Simulation summary

Calculations on Li2AuBr3 (R-3m) with HSE06 yield a calculated least direct gap of 4.14 eV. Calculations on Li₂TlIn (Fm3̄m) with PBEsol with the coupling to phonons, with spin-orbit coupling yield a Sommerfeld coefficient γ, with spin-orbit coupling of 5.60 mJ/(mol K²). With HSE06, we obtain for CsClF (I4/mmm) a volume of 29.7 Å³/atom. With r²SCAN, we obtain for La3SiBi2 (C2/m) a density of 6.90 g/cm³, an energy above competing phases of 139 meV/atom, a cohesive energy of 4.51 eV/atom and a states at Fermi level of 0.72 per eV per atom. With PBEsol, we obtain for CaZn2Al2 (I4/mmm) a volume of 18.7 Å³/atom. Calculations on CdGa₄Sb₄Te (Imm2) with r2SCAN+rVV10 yield a magnetic moment of 0.00 μB/atom. Calculations on V₃Sn (Cmcm) (NM calculation) with r²SCAN yield a density of 7.42 g/cm³, a cohesive energy of 4.43 eV/atom and a states at Fermi level of 0.631 per eV per atom. With PBEsol, we obtain for Na2InBC2 (P-6m2) (on the lattice of Na2GaBC2) a calculated band gap of 0.00 eV. With HSE06@PBE, we obtain for Y3GeN3O2 (Fmm2) (+1.5% biaxial strain in the (001) plane, other dimensions held) a calculated band gap of 3.61 eV. Calculations on CrFeTe₂ (P3̄m1) with LDA yield a magnetic moment of 1.01 μB/atom. With HSE06, we obtain for TlI₇ (P2/m) a calculated least direct gap of 1.42 eV. Calculations on chalcopyrite CdSnP2 (I-42d) with G0W0@r2SCAN (with r2SCAN's spin-orbit coupling added) yield a calculated least direct gap by G0W0 with spin-orbit coupling of 1.17 eV and a calculated excess of the least direct gap over the band gap by G0W0 with spin-orbit coupling of 0.00 eV. Calculations on LiCu2Sn (Pmmn) with r²SCAN yield a shear modulus of 30 GPa and a Young's modulus of 81 GPa. With r²SCAN, we obtain for NaTmTl2 (P4/mmm) a formation energy of -0.32 eV/atom. Calculations on CaGaF₅ (C2/c) with r2SCAN+rVV10 yield a magnetic moment of 0.00 μB/atom. With PBE+D4, we obtain for the (101̄0) surface of Na₂LiF₃ (P3̄m1) (d_slab = 5.5 Å) a surface electron affinity of 1.78 eV. Calculations on RbSiH3 (P21/m) with G0W0 with spin-orbit coupling yield a calculated band gap of 3.85 eV. Calculations on Ca₂ZnAl₃ (R3̄m) with r²SCAN yield a share of sunlight that a flat surface absorbs of 31 %, a plasmonic quality −ε1/ε2 at 555 nm of 0.16, a reflectance at 555 nm of 50 %, a transmittance of daylight through a film 10 nm thick of 31 %, a contrast of the reflectance between polarisations at 555 nm of 4 points and a ratio of the second-greatest to the greatest of the three principal plasma energies of 1. With WC, we obtain for purple plague (AuAl₂) (ε_biax = -1% in the (001) plane) a density of states within about 0.2 eV of the Fermi level of 0.303 states/eV per atom and a mean Fermi velocity of 10.78 10⁵ m/s. With HSE06, we obtain for Ag₂Se (Cmcm) a calculated band gap of 0.98 eV. Experiment gives Ag2Se (P212121) a band gap of 0.07 eV (approximate). Calculations on NiPtSn₂ (P6̄m2) with r²SCAN yield a density of 10.95 g/cm³, an energy above competing phases of 12 meV/atom, a cohesive energy of 4.63 eV/atom and a states at Fermi level of 0.42 per eV per atom. Calculations on NaCl-type MnTe with r2SCAN linear response, Monte Carlo yield a Néel temperature by linear response of 76 K. In experiments on MnTe (phase not stated), the Néel temperature is 307 K (hexagonal layered magnetic-ion lattice). Calculations on Lu2Cu2Se3S (P21) with r2SCAN+D4 yield a density of 7.97 g/cm³ and an energy above competing phases of 50 meV/atom. Calculations on Na₂BaSnS₄ (I4̄2m) with HSE06 yield a calculated least direct gap of 3.65 eV. In experiments on Na2BaSnS4 (I-42d), the band gap is 3.27 eV (powder). With r²SCAN, we obtain for Ta3SnH2 (Ama2) a density of 13.98 g/cm³, an energy above competing phases of 61 meV/atom, a cohesive energy of 5.42 eV/atom and a states at Fermi level of 0.29 per eV per atom. With LDA, we obtain for Fe₂CoNi (P4/mmm) (-2.25% (001) biaxial strain, out-of-plane dimension fixed) a calculated band gap of 0.00 eV. With r²SCAN, we obtain for BiMnO₃ (R3c) a density of 8.44 g/cm³, a cohesive energy of 4.48 eV/atom and a states at Fermi level of 0.13 per eV per atom. Measurements on BiMnO3 (perovskite) find a density of 8.43 g/cm³ (from unit-cell volume). With PET-OMat-S (machine-learned potential), we obtain for AlSb (F-43m) (+1.5% biaxial strain in the (001) plane, other dimensions held) an energy relative to the unstrained cell of 4.467 meV/atom and a mean in-plane stress, positive in tension of 1.527 GPa. With r²SCAN, we obtain for LaNiAs (P6̄m2) a density of 7.33 g/cm³, an energy above competing phases of 62 meV/atom, a cohesive energy of 4.98 eV/atom and a states at Fermi level of 0.44 per eV per atom. With r2SCAN+U, we obtain for FeF₂ (I4̄2d) a density of 2.03 g/cm³ and an energy above competing phases of 278 meV/atom. In the lab, FeF2 (rutile, P42/mnm) shows a density of 4.28 g/cm³. Calculations on ε-TiH₂ (I4/mmm) with PBEsol (remark: doubtful) yield a resistivity from phonons at 300 K (in the basal plane) of 24.52 μΩ cm, a resistivity from phonons at 300 K (along c) of 22.58 μΩ cm and an electron-phonon coupling constant λ of 0.252. As measured, TiH2 (Fm-3m) has a resistivity of 71 μΩ cm (polycrystal, 298 K, AC impedance at 10 Hz). With PBE0@PBE, we obtain for In₂AlP₃ (I4̄m2) a calculated band gap of 2.80 eV.